According to HSE06, CeCl8Li2Sn (space group No. 2) has a calculated lowest direct bandgap of 1.39 eV, a calculated Eg^SOC of 1.20 eV and a calculated smallest same-k valence-to-conduction gap with SOC of 1.25 eV. At the HSE06 level, Be4Li2P2Si (space group No. 139) shows a calculated lowest direct bandgap of 0.80 eV. At the r2SCAN level, Na2BaHfF8 (space group P2/m) shows a calculated lowest direct bandgap of 5.84 eV and a calculated Eg^SOC of 5.83 eV. According to GW (G₀W₀@r²SCAN), β-Li3TaO4 (space group C2/c) has a calculated lowest direct bandgap of 7.28 eV, a quasiparticle renormalization factor Z at the VBM of 0.78, a Z factor at the conduction band edge of 0.82, a calculated Eg^SOC of 7.15 eV and a calculated smallest same-k valence-to-conduction gap with SOC of 7.24 eV. Experimentally, Li3TaO4 (C2/c) has a smallest direct gap of 4.85 eV (diffuse reflectance). According to r2SCAN, In2O6SnSr (space group No. 146) has a calculated lowest direct bandgap of 2.23 eV and a calculated Eg^SOC of 2.06 eV. At the HSE06 level, TlAg2UCl8 (space group P-1) shows a calculated lowest direct bandgap of 1.61 eV. According to HSE06, Zn3V2O8 (zinc orthovanadate) (space group No. 64) has a calculated lowest direct bandgap of 4.39 eV. In the lab, Zn3V2O8 (Cmce) shows a band gap of 2.96 eV (powder, UV-vis absorption edge with integrating sphere). At the HSE06 level, C14H14B2N2NiO8S4 (space group No. 2) shows a calculated lowest direct bandgap of 2.32 eV and a calculated Eg^SOC of 2.30 eV. According to HSE06, In4S8Sb (space group No. 8) has a calculated lowest direct bandgap of 0.56 eV. At the HSE06 level, ZnMnAl4Se8 (space group C2) shows a calculated lowest direct bandgap of 3.22 eV. According to r2SCAN, GaPO4·H2O (space group No. 15) has a calculated lowest direct bandgap of 5.15 eV. At the HSE06 level, Al2BaSe4 (space group No. 66) shows a calculated lowest direct bandgap of 4.13 eV and a calculated Eg^SOC of 3.89 eV. According to HSE06, Ca2FeO6Rh (space group No. 2) has a calculated lowest direct bandgap of 0.84 eV. According to HSE06, CuFeS2 (copper iron sulfide) (space group No. 122) has a calculated lowest direct bandgap of 1.71 eV. Experiment gives CuFeS2 (I-42d) a smallest direct gap of 0.76 eV (film, spectroscopic ellipsometry). At the r²SCAN+rVV10 level, ordered NaSn0.5Ge0.5P (space group No. 156) shows a calculated lowest direct bandgap of 1.28 eV and a calculated Eg^SOC of 0.75 eV. At the HSE06 level, GeMg6O8 (space group No. 225) shows a calculated lowest direct bandgap of 6.23 eV, a theoretical density of 3.91 g cm⁻³ and an energy above the lowest-energy combination of other phases of 10 meV/atom.